Y3AsTe3 (space group P2_1/m) by r²SCAN+rVV10 => calculated band gap 0.00 eV
Ba4Te3Br2 (space group C2/m) by HSE => calculated band gap 2.87 eV
TaCrAlC, thin film exposing the (10-10) face, about 8 Å thick (on the ordered crystal's own axes) by GGA-PBEsol => calculated band gap 0.00 eV
PdSnTe (space group F-43m) by r²SCAN-L => calculated band gap 0.00 eV
InScSe2 (space group C2/m) by SCAN+rVV10 => calculated band gap 0.00 eV
Rb3Ac2ScS6 (space group C2/m) by r²SCAN+rVV10 => calculated band gap 2.75 eV
Zn3InGaO6 (space group R3m) by DD-RSH-CAM with spin-orbit coupling => calculated band gap 4.18 eV [lab value: Zn3InGaO6 (amorphous): optical gap 2.95 eV (298 K, nominal target composition, film Zn content differs, Tauc plot)]
dolomite-type CaSn(BO3)2 by G0W0 with spin-orbit coupling => calculated band gap 7.02 eV
Mg4Sn3 (space group Immm), +5.4% shear strain between [100] and [010] by optB88-vdW => calculated band gap 0.00 eV
In2RuO5 (space group P-3m1) by r²SCAN => calculated band gap 0.34 eV
Rb3SiS3 (space group C2/m) by HSE => calculated band gap 3.72 eV
trirutile MgSb2O6 by HSE => calculated band gap 3.20 eV [lab value: optical gap 4.3 eV (powder, optical)]
Ce2TeS2 (space group P-3m1) by HSE => calculated band gap 2.20 eV
FeHfBr6 (space group C2/c) by r²SCAN+U+rVV10 => calculated band gap 2.88 eV
GaAl2NP2 (space group P3m1), +1% biaxial strain in the (0001) plane, other dimensions held by r²SCANh => calculated band gap 1.03 eV
ZnBiI (space group Cmcm), +0.8% uniaxial strain along [001] by r²SCAN+D3(BJ) (remark: doubtful: the gap is so narrow that the bands may be crossed or inverted) => calculated band gap 0.13 eV
LiAgGa2S4 (space group I-42m), +1.2% biaxial strain in the (001) plane by TASK => calculated band gap 2.59 eV
CsSbBr6 (space group C2/m) by HSE => calculated band gap 1.57 eV
Cs2SnH5F (space group I4mm), on the lattice of Rb2SnH5F by HSE => calculated band gap 3.29 eV
MgVO2 (space group C2/m), +1% uniaxial strain along [100] by LC-ωPBE => calculated band gap 8.57 eV
La2NiPdP2 (space group P-6m2) by HSE => calculated band gap 0.00 eV
V3Ge (space group Cmcm) by HISS+SOC => calculated band gap 0.00 eV [lab value: V3Ge (A15, Pm-3n): band gap 0 eV (a metal, no gap)]
Y5HfN6 (space group C2/m), at 10 GPa by HSE12s => calculated band gap 0.00 eV
K5AgPb3I12 (space group Pm) by HSEsol => calculated band gap 3.60 eV